Crystal	Symmetry	Theory	Remark	Bulk modulus K [GPa]	measured
CrHf3Se6	R-3	r²SCAN	-	48	-
La3PtIn11	P4/mmm	r²SCAN	-	62	-
SrTiIrGa	F-43m	GGA-PBEsol	-	118	-
Ag7MgF12	R-3	r²SCAN	-	22	-
Ca4ZnAl3	Pmm2	r²SCAN	-	32	-
HfNb2Sn	P21/m	PET-OMAD-S (machine-learned potential)	doubtful	133	-
Y5InAl4	P4/mmm	r²SCAN	-	65	-
Zn4GaAl4	I4/mmm	r²SCAN	-	85	-
BaCa2Cu2Ge2	R-3m	r²SCAN	-	43	-
FeGe(OH)6	P1	HSE	-	78	FeGe(OH)6 (tetragonal stottite, P42/n): bulk modulus 78.4 GPa (single crystal, 300 K, high-pressure single-crystal X-ray diffraction)
Ir2In2B	Immm	HSE	-	168	-
CsAl3Si2F18	P3m1	r²SCAN	-	24	-
LiGdTe2	R-3m	r2SCAN+rVV10	-	36	-
NbVSi4	P2	r²SCAN	-	184	-
In3BiSe	P2_1/m	r2SCAN+rVV10	-	28	-
LaTaAs2	R-3m	MACE-MPA-0 (machine-learned potential)	-	93	-
Ba4CaLa3Te8	R-3m	r2SCAN+rVV10	-	43	-
BaSrSn	F-43m	PET-OMAD-S (machine-learned potential)	-	25	-
ScB3O6	C2	r²SCAN	-	80	-
VCoRuIr	Pmmm	r²SCAN	-	272	-
Ag2CdSiSe3Te	Cm	MACE-MPA-0 (machine-learned potential)	-	41	-
La2RhCu	P2_1/m	r²SCAN	-	62	-
NiMn5S8	F-43m	r²SCAN	-	74	-
Zn2AuInTe4	Pmn2_1	r²SCAN	-	49	-
Co4InO8	F-43m	PET-OMat-S (machine-learned potential)	-	146	-
Y2Pt4Al3Ge	P-4m2	r²SCAN	-	144	-
Rb3MgH5	I4/mcm	r²SCAN	-	14	-
Li2CsICl2	I-42m	PET-MAD-S 1.6 (machine-learned potential)	-	19	-
DyBeGe	P-6m2	r²SCAN	-	97	-
Ca2MgAsP	Cmc2_1	r²SCAN	-	49	-
BaMg2O3	Immm	r²SCAN	-	117	-
CaBr2·4H2O	P-1	r2SCAN+rVV10	-	27	-